Calculated properties

r²SCAN+rVV10 with HSE06 band edges predicts that Ge₂As₂Te₅(0001) (P-3m1)/Cs₂P₃(111) (Fmmm) has a valence offset (film less substrate) of -0.23 eV and a conduction offset (film less substrate) of -1.17 eV.
r²SCAN+rVV10 predicts that C3H15Cl3MnNO3P (P21) has a bulk modulus of 21 GPa.
PET-OMat-S (machine-learned potential) predicts that Bi₂SnZr₆ (P-62m) has a shear modulus (Hill average) of 35.24 GPa, a Young's modulus (Hill average) of 94.51 GPa, an elastic constant C11 of 152.7 GPa, an elastic constant C12 of 82.33 GPa, an elastic constant C13 of 80.68 GPa and an elastic constant C33 of 111.7 GPa.
r2SCAN meta-GGA predicts that ordered Cs₀.₅K₁.₅CdH₄ (P-3m1) has a hole mass (in the ab plane) of 3.0 m_e and a hole mass (along c) of 5.7 m_e.
r2SCAN meta-GGA gives AsAuBi (P2₁3) a calculated band gap of 0.00 eV.
r2SCAN meta-GGA predicts that MgPt2Al (Fm-3m) has a permittivity at 633 nm (ε1) of -7.4 and a permittivity at 633 nm (ε2) of 8.8.
r2SCAN meta-GGA gives the In₂AsP(001)–Mo₃Si interface an interface energy of 1.28 J/m².
r2SCAN meta-GGA predicts that Mn₂Si₂Y (I4/mmm) has a resistivity times mean free path along worst axis of 19.9 ×10⁻¹⁶ Ω m².
PET-MAD-S 1.6 (machine-learned potential) gives ordered HgSe₀.₈Te₀.₂ (R-3m) (remark: without LO-TO splitting) a highest zone-center phonon frequency of 137 cm⁻¹.
HSE06 hybrid DFT gives a Fe_Ni center in NiRh₂Ti (P4/mmm) (1 of 8 replaced) (remark: doubtful) a net spin moment of the cell of 13.1 μB.
N12 gives Sr3V2O8 (R-3m) a calculated band gap of 3.58 eV. Measurements on it find a band gap of 3.75 eV (powder, UV-vis diffuse reflectance).
r²SCAN+rVV10 predicts that Ba2PtGa (R3m) has an electrons per atom (filled shells, Ba 5p) of 6.0, a band centre from the Fermi level (filled shells, Ba 5p) of -14.11 eV, an electrons per atom (filled shells, Pt 5d) of 9.2, a band centre from the Fermi level (filled shells, Pt 5d) of -3.18 eV, an electrons per atom (filled shells, Ga 4s) of 1.6 and a band centre from the Fermi level (filled shells, Ga 4s) of -6.19 eV.